Simulation summary

According to r²SCAN, YFe4Al (space group F-43m) (remark: metallic, and in good metals electrons carry most of the heat) has a bulk-to-shear modulus ratio of 1.81, a longitudinal acoustic velocity of 4.74 km/s, a transverse acoustic velocity of 2.67 km/s, an average acoustic velocity of 2.97 km/s, a θD of 359 K and a glass limit of κ_lat of 0.92 W/m·K.
According to r2SCAN+rVV10, Ag2ZnSiTe4 (space group I-4) has a bulk-to-shear modulus ratio of 2.97, a longitudinal acoustic velocity of 3.54 km/s, a transverse acoustic velocity of 1.71 km/s, an average acoustic velocity of 1.92 km/s, a θD of 185 K and a glass limit of κ_lat of 0.41 W/m·K.
According to r²SCAN, Y3Os4Ge13 (space group Pm-3n) (remark: metallic, and in good metals electrons carry most of the heat) has a bulk-to-shear modulus ratio of 1.75, a longitudinal acoustic velocity of 5.03 km/s, a transverse acoustic velocity of 2.86 km/s, an average acoustic velocity of 3.18 km/s, a θD of 359 K and a glass limit of κ_lat of 0.86 W/m·K.
According to r2SCAN+rVV10, CdCN3H6Br3 (space group C2/c) has a bulk-to-shear modulus ratio of 2.91, a longitudinal acoustic velocity of 2.65 km/s, a transverse acoustic velocity of 1.29 km/s, an average acoustic velocity of 1.45 km/s, a θD of 175 K and a glass limit of κ_lat of 0.48 W/m·K.
According to r²SCAN, MnNiRhSn (space group I-4m2) (remark: metallic, and in good metals electrons carry most of the heat) has a bulk-to-shear modulus ratio of 2.81, a longitudinal acoustic velocity of 5.03 km/s, a transverse acoustic velocity of 2.47 km/s, an average acoustic velocity of 2.77 km/s, a θD of 338 K and a glass limit of κ_lat of 0.93 W/m·K.
According to r²SCAN, Li3Ag2Ge3 (space group Pn-3m) (remark: metallic, and in good metals electrons carry most of the heat) has a bulk-to-shear modulus ratio of 2.48, a longitudinal acoustic velocity of 4.14 km/s, a transverse acoustic velocity of 2.12 km/s, an average acoustic velocity of 2.38 km/s, a θD of 280 K and a glass limit of κ_lat of 0.73 W/m·K.
At the r²SCAN level, Ti5B2Te (space group I4/mcm) (remark: metallic, and in good metals electrons carry most of the heat) shows a bulk-to-shear modulus ratio of 1.70, a longitudinal acoustic velocity of 6.81 km/s, a transverse acoustic velocity of 3.91 km/s, an average acoustic velocity of 4.35 km/s, a θD of 532 K and a glass limit of κ_lat of 1.4 W/m·K.
According to r²SCAN, CaAgF6 (space group P-1) has a bulk-to-shear modulus ratio of 2.22, a longitudinal acoustic velocity of 4.23 km/s, a transverse acoustic velocity of 2.25 km/s, an average acoustic velocity of 2.51 km/s, a θD of 311 K and a glass limit of κ_lat of 0.84 W/m·K.
At the r2SCAN+U level, Mn3O2(BO3) (space group Pbam) shows a bulk-to-shear modulus ratio of 3.07, a longitudinal acoustic velocity of 7.14 km/s, a transverse acoustic velocity of 3.40 km/s, an average acoustic velocity of 3.83 km/s, a θD of 523 K and a glass limit of κ_lat of 1.6 W/m·K.
According to r²SCAN, IrPd3As8 (space group R-3) (remark: metallic, and in good metals electrons carry most of the heat) has a bulk-to-shear modulus ratio of 2.32, a longitudinal acoustic velocity of 4.95 km/s, a transverse acoustic velocity of 2.59 km/s, an average acoustic velocity of 2.89 km/s, a θD of 328 K and a glass limit of κ_lat of 0.82 W/m·K.
According to r2SCAN+rVV10, TmAgTe2 (space group P-421m) has a bulk-to-shear modulus ratio of 2.03, a longitudinal acoustic velocity of 3.28 km/s, a transverse acoustic velocity of 1.79 km/s, an average acoustic velocity of 1.99 km/s, a θD of 195 K and a glass limit of κ_lat of 0.41 W/m·K. In the lab, it shows a longitudinal speed of sound of 2.81 km/s (polycrystal) and a transverse speed of sound of 1.625 km/s (polycrystal).
According to r²SCAN, Ag5Zn8 (space group I-43m) (remark: metallic, and in good metals electrons carry most of the heat) has a bulk-to-shear modulus ratio of 1.94, a longitudinal acoustic velocity of 4.45 km/s, a transverse acoustic velocity of 2.46 km/s, an average acoustic velocity of 2.74 km/s, a θD of 328 K and a glass limit of κ_lat of 0.84 W/m·K.